First-principles data

ZrBeB (space group P63/mmc) | r²SCAN, harmonic | first phonon band gap edge ratio from r2SCAN (upper/lower, 1 when there is no gap): 1.34 | zero-point energy (ZPE) calculated with r2SCAN: 76.8 meV per atom | phonon entropy at 298 K calculated with r2SCAN: 45.6 J/(mol K)
GeIrSe (space group P21/c, no. 14), element: Ge | r²SCAN+rVV10, harmonic | first phonon band gap edge ratio from r2SCAN (upper/lower, 1 when there is no gap): 1.11 | zero-point energy (ZPE) calculated with r2SCAN: 35.2 meV per atom | phonon entropy at 298 K calculated with r2SCAN: 89.7 J/(mol K) | Ge phonon band center from r2SCAN: 217 cm⁻¹ | mean force constant of Ge (r2SCAN): 223 N/m | RMS displacement of Ge along one axis at 0 K (r2SCAN): 0.0354 angstrom
Li4BaTe3 (space group P4/mmm, no. 123), element: Ba | r²SCAN, harmonic | first phonon band gap edge ratio from r2SCAN (upper/lower, 1 when there is no gap): 1.92 | zero-point energy (ZPE) calculated with r2SCAN: 34.5 meV per atom | phonon entropy at 298 K calculated with r2SCAN: 282.4 J/(mol K) | Ba phonon band center from r2SCAN: 59 cm⁻¹ | mean force constant of Ba (r2SCAN): 32 N/m | RMS displacement of Ba along one axis at 0 K (r2SCAN): 0.0485 angstrom
LuCuSi (space group P-6m2) | r²SCAN, harmonic | first phonon band gap edge ratio from r2SCAN (upper/lower, 1 when there is no gap): 1.57 | zero-point energy (ZPE) calculated with r2SCAN: 33.2 meV per atom | phonon entropy at 298 K calculated with r2SCAN: 101.1 J/(mol K)
TlScSe2 (space group P-3m1, no. 164), element: Tl | r²SCAN+rVV10, harmonic | first phonon band gap edge ratio from r2SCAN (upper/lower, 1 when there is no gap): 1 | zero-point energy (ZPE) calculated with r2SCAN: 22.7 meV per atom | phonon entropy at 298 K calculated with r2SCAN: 174.0 J/(mol K) | Tl phonon band center from r2SCAN: 41 cm⁻¹ | mean force constant of Tl (r2SCAN): 23 N/m | RMS displacement of Tl along one axis at 0 K (r2SCAN): 0.0473 angstrom
Sc2Cr3O12 (space group P213) | r²SCAN, harmonic | first phonon band gap edge ratio from r2SCAN (upper/lower, 1 when there is no gap): 1.04 | zero-point energy (ZPE) calculated with r2SCAN: 76.9 meV per atom | phonon entropy at 298 K calculated with r2SCAN: 350 J/(mol K)
ruthenium ditelluride (RuTe2) (space group Pa-3, no. 205), element: Te | r²SCAN+rVV10, harmonic | first phonon band gap edge ratio from r2SCAN (upper/lower, 1 when there is no gap): 1 | zero-point energy (ZPE) calculated with r2SCAN: 31.2 meV per atom | phonon entropy at 298 K calculated with r2SCAN: 96.6 J/(mol K) | Te phonon band center from r2SCAN: 155 cm⁻¹ | mean force constant of Te (r2SCAN): 195 N/m | RMS displacement of Te along one axis at 0 K (r2SCAN): 0.0309 angstrom; vs observed: standard entropy = 94.95 J/(mol K) (powder, 298.15 K, adiabatic calorimetry)
Re3SnAs6 (space group R-3m, no. 166), element: Sn | r²SCAN+rVV10, harmonic | first phonon band gap edge ratio from r2SCAN (upper/lower, 1 when there is no gap): 1 | zero-point energy (ZPE) calculated with r2SCAN: 35.1 meV per atom | phonon entropy at 298 K calculated with r2SCAN: 296 J/(mol K) | Sn phonon band center from r2SCAN: 170 cm⁻¹ | mean force constant of Sn (r2SCAN): 231 N/m | RMS displacement of Sn along one axis at 0 K (r2SCAN): 0.0317 angstrom
YCu26 (space group Fm-3m, no. 225) | r²SCAN, harmonic | first phonon band gap edge ratio from r2SCAN (upper/lower, 1 when there is no gap): 1 | zero-point energy (ZPE) calculated with r2SCAN: 29.8 meV per atom | phonon entropy at 298 K calculated with r2SCAN: 907 J/(mol K)
TlSb(BO3)2 (space group R-3, no. 148) | r²SCAN, harmonic | first phonon band gap edge ratio from r2SCAN (upper/lower, 1 when there is no gap): 1.17 | zero-point energy (ZPE) calculated with r2SCAN: 95.8 meV per atom | phonon entropy at 298 K calculated with r2SCAN: 187 J/(mol K)
AcSBr (space group R-3m, no. 166) | r²SCAN+rVV10, harmonic | first phonon band gap edge ratio from r2SCAN (upper/lower, 1 when there is no gap): 1.37 | zero-point energy (ZPE) calculated with r2SCAN: 24.9 meV per atom | phonon entropy at 298 K calculated with r2SCAN: 121.5 J/(mol K)
La3Rh4Ge16 (space group I4/mmm) | r²SCAN, harmonic | first phonon band gap edge ratio from r2SCAN (upper/lower, 1 when there is no gap): 1 | zero-point energy (ZPE) calculated with r2SCAN: 26.3 meV per atom | phonon entropy at 298 K calculated with r2SCAN: 897 J/(mol K)
LaCu3Al2 (space group Cmmm) | r²SCAN, harmonic | first phonon band gap edge ratio from r2SCAN (upper/lower, 1 when there is no gap): 1 | zero-point energy (ZPE) calculated with r2SCAN: 31.8 meV per atom | phonon entropy at 298 K calculated with r2SCAN: 198.0 J/(mol K)
LaPtGe (space group P-6m2, no. 187) | r²SCAN, harmonic | first phonon band gap edge ratio from r2SCAN (upper/lower, 1 when there is no gap): 1.56 | zero-point energy (ZPE) calculated with r2SCAN: 19.9 meV per atom | phonon entropy at 298 K calculated with r2SCAN: 134.4 J/(mol K) | harmonic heat capacity at 298 K by r2SCAN: 72.9 J/(mol K)
skutterudite Co2Ge3Se3, element: Ge | r²SCAN+rVV10, harmonic | first phonon band gap edge ratio from r2SCAN (upper/lower, 1 when there is no gap): 1.03 | zero-point energy (ZPE) calculated with r2SCAN: 37.6 meV per atom | phonon entropy at 298 K calculated with r2SCAN: 228.8 J/(mol K) | Ge phonon band center from r2SCAN: 178 cm⁻¹ | mean force constant of Ge (r2SCAN): 155 N/m | RMS displacement of Ge along one axis at 0 K (r2SCAN): 0.0392 angstrom
zinc thioaluminate (ZnAl2S4) (space group I-4, no. 82) | r²SCAN, harmonic | first phonon band gap edge ratio from r2SCAN (upper/lower, 1 when there is no gap): 1.13 | zero-point energy (ZPE) calculated with r2SCAN: 49.9 meV per atom | phonon entropy at 298 K calculated with r2SCAN: 171.5 J/(mol K)